First-principles data

Crystal	Symmetry	Case	Functional	Remark	Result	lab value
GdCl3	P63/m	-	r2SCAN meta-GGA	-	bulk modulus 38 GPa	-
MnNbP2	P-3m1	(10-10) surface, 11.5 Å film	GGA-PBE	-	density of states within about 0.2 eV of the Fermi level 0.603 states/eV per atom; spin polarisation near the Fermi level -19.41 %; largest spin moment on one atom 2.872 μB	-
PbSb2O6-type SrSb2O6	P-31m	-	r2SCAN meta-GGA	-	density-of-states mass of the electrons 0.43 mₑ; electron mass in the lightest direction 0.38 mₑ; electron mass in the heaviest direction 0.57 mₑ; electrons' distance to the next band at their edge 3.00 eV; density-of-states mass of the holes 8.47 mₑ; hole mass in the lightest direction 3.07 mₑ	-
Cu2Li5Na2Cl11	P-1	-	r2SCAN meta-GGA	-	density 2.37 g/cm³; energy above competing phases 41 meV/atom; cohesive energy 3.24 eV/atom	-
AuEuCl	Pnma	-	GGA-PBE	-	formation energy -1.43 eV per atom	-
AlInCdTe4	I-4	-	r²SCAN+rVV10	-	theoretical least direct gap 1.79 eV	-
TiMoN2	P-6m2	-	r2SCAN meta-GGA	-	density of states within about 0.2 eV of the Fermi level 0.274 states/eV per atom; mean Fermi velocity 2.205 10⁵ m/s; Drude plasma energy (mean over directions) 2.012 eV; Drude plasma energy (in the basal plane) 2.273 eV; resistivity times mean free path, ρλ (mean over directions) 30.86 10⁻¹⁶ Ω m²; resistivity times mean free path, ρλ (in the basal plane) 24.58 10⁻¹⁶ Ω m²	-
Cu2ZnGeTe4	I-42m	+2% biaxial strain in the (100) plane	PBE+D3(BJ)	-	theoretical band gap 0.00 eV	-
InBiTe3	P3m1	-	r²SCAN+rVV10	-	theoretical excess of a free layer's least direct gap over its band gap 0.20 eV; depth of a free layer's highest filled level below the vacuum's 5.31 eV; step in the vacuum level across a free layer 0.87 eV; theoretical excess of a free layer's band gap over the crystal's 0.17 eV; net moment of a free layer 0 μB per nm²	-
PbCaO3	Cmcm	temperature: 300	Boltzmann equation in PET-MAD, on a structure that the potential relaxed and DFT didn't	-	share of the lattice thermal conductivity that is tunnelling between modes at 300 K by the Boltzmann equation in a learned potential 6 %; share of the heat-carrying phonons' scattering that is by four-phonon collisions at 300 K by the Boltzmann equation in a learned potential 9 %; free path beyond which half of the heat is carried at 300 K by the Boltzmann equation in a learned potential 16.7 nm	-
TiBr2	Fm-3m	-	GGA-PBEsol	-	largest spin moment on one atom 1.603 μB	-
RbZnPS4	I-4	-	HSE06 hybrid DFT	-	theoretical least direct gap 3.98 eV	-
CrLi2Cl4	C2/m	-	PBEsol+DMFT at 600 K	-	magnetic ions' share of the states at the poorer edge of the gap by DMFT, taken as 0 if there is no gap or a wide band sets it 76 %; mean lasting moment of the Cr atoms by DMFT 3.9 μB	-
BaB2Se4	I4/m	-	r2SCAN meta-GGA	-	shear modulus 9 GPa; Young's modulus 23 GPa	-
C15 V2Zr	Fd-3m	-	GGA-PBEsol	-	lowest optical phonon at the zone centre (negative if imaginary) 130.6 cm⁻¹	-
NbTa2	I4/mmm	wavelength: 885, thickness: 10	r2SCAN meta-GGA	-	least plasma energy over polarisations 7.72 eV; energy of the lowest plasmon 13.82 eV; width of the clear window above the lowest plasmon 0.00 eV; reflectance at 885 nm 85 %; plasmonic quality −ε1/ε2 at 885 nm 2.16; lightness L* 71	-
ScHI	R-3m	-	vdW-DF3-opt2	-	exfoliation energy 17.9 meV/Å²; depth of a free layer's highest filled level below the vacuum's 3.51 eV; net moment of a free layer 0 μB per nm²; theoretical excess of a free layer's band gap over the crystal's 0.00 eV; step in the vacuum level across a free layer 0.00 eV	-
InTaOF4	C2	-	r²SCAN+rVV10	-	density 5.90 g/cm³; energy above competing phases 25 meV/atom; cohesive energy 5.46 eV/atom	-
LaSc3As4	Pm-3m	-	DFT-LDA	-	volume 21.7 Å³ per atom	-
Al3P2Sb	Imm2	on the lattice of Al3P2As	GGA-PBEsol	-	mean distance to the nearest neighbour 2.352 Å; mean distance from the Sb site to its 4 nearest neighbours 2.567 Å	-
AgMo3	Pm-3m	-	GGA-PBE	-	volume 15.9 Å³ per atom	-
In2Mg3	R-3m	-	PET-OMAD-S (machine-learned potential)	-	lowest optical phonon at the zone centre (negative if imaginary) 74.91 cm⁻¹	-
Hf2N2IBr	-	two-dimensional crystal	GGA-PBE	doubtful	ionization energy 5.38 eV	-
delafossite AlCuO2	R-3m	-	GGA-PBEsol	-	lowest optical phonon at the zone centre (negative if imaginary) 151.7 cm⁻¹; mean lattice thermal conductivity at 300 K 61.96 W/(m K); lattice thermal conductivity across the c axis at 300 K 56.03 W/(m K); lattice thermal conductivity along the c axis at 300 K 73.83 W/(m K); mean lattice thermal conductivity at 300 K with a single isotope of each element 62.82 W/(m K)	thermal conductivity = 3.5 W/(m K) (delafossite, 298 K, bulk material), thermal conductivity = 3.5 W/(m K) (delafossite, 298 K)
PdSnS	Pca21	-	r²SCAN+rVV10	-	magnetic moment 0.00 μB per atom	-
double perovskite BiNaCs2F6	-	-	r2SCAN meta-GGA	-	density 5.29 g/cm³; energy above competing phases -18 meV/atom; cohesive energy 3.86 eV/atom	-
TaZrC2	P4/nmm	-	GGA-PBEsol	-	density 10.45 g/cm³; mean distance to the nearest neighbour 2.220 Å; lattice constant a 3.216 Å; lattice constant c 9.098 Å; mean distance from the Zr site to its 6 nearest neighbours 2.298 Å	-
cinnabar HgTe	-	-	r2SCAN meta-GGA	-	magnetic moment 0.00 μB per atom	-
AlYScN3	P3m1	-	DFT-LDA	-	formation energy -1.84 eV per atom	-
FeO2H	Cmc2_1	element: Fe	r²SCAN+rVV10, calibrated	-	isomer shift of ⁵⁷Fe 0.44 mm/s	-
Sc2PC2	I4/mmm	-	PET-OMAD-S (machine-learned potential)	-	formation energy -0.54 eV per atom	-
Pd2CeAs2	P4/nmm	-	GGA-PBE	-	magnetic moment 0.00 μB per atom	Pd2CeAs2 (tetragonal ThCr2Si2-type, I4/mmm): saturation moment per atom = 0.4 μB (single crystal, in a saturating field, 2 K, isothermal magnetisation)